Computed values

When In3P2Sb (I-4m2) (on the lattice of In3P2As) is calculated with DFT-LDA, the computed band gap is 0.22 eV.
When SnPtS4 (P3m1) (-2.4% uniaxial strain along [11-20]) is calculated with HSE06@PBE, the computed smallest direct gap is 2.148 eV.
We ran DFT-LDA on an isolated sheet of 2H-CdI2 (No. 164) (thickness of 2 layers) and found that its surface electron affinity is 4.00 eV.
When Cl2CrF2Li2 (No. 43) is calculated with r2SCAN+U, the formation energy is -2.26 eV per atom.
When Al2Rb2SSe3 (No. 15) is calculated with HSEsol, the formation energy is -1.35 eV per atom.
We ran hybrid DFT (HSE06) on Bi2O5Sn (No. 36) and found that its computed least direct gap is 3.24 eV.
When MgZnO2 (P-4m2) (-0.8% biaxial strain in the (100) plane) is calculated with DFT (r2SCAN), the hole mass (harmonic mean over directions) is 0.933 m_e, the energy relative to the unstrained cell is 1.111 meV/atom and the mean in-plane stress, positive in tension is -1.766 GPa.
We ran MACE-MPA-0 (machine-learned potential) on rock salt CZr (external pressure of 6 GPa) and found that its volume is 13.0 Å³ per atom. In the lab, CZr (Fm-3m) at ambient pressure shows a volume of 12.98 Å³/atom (298 K, diffraction).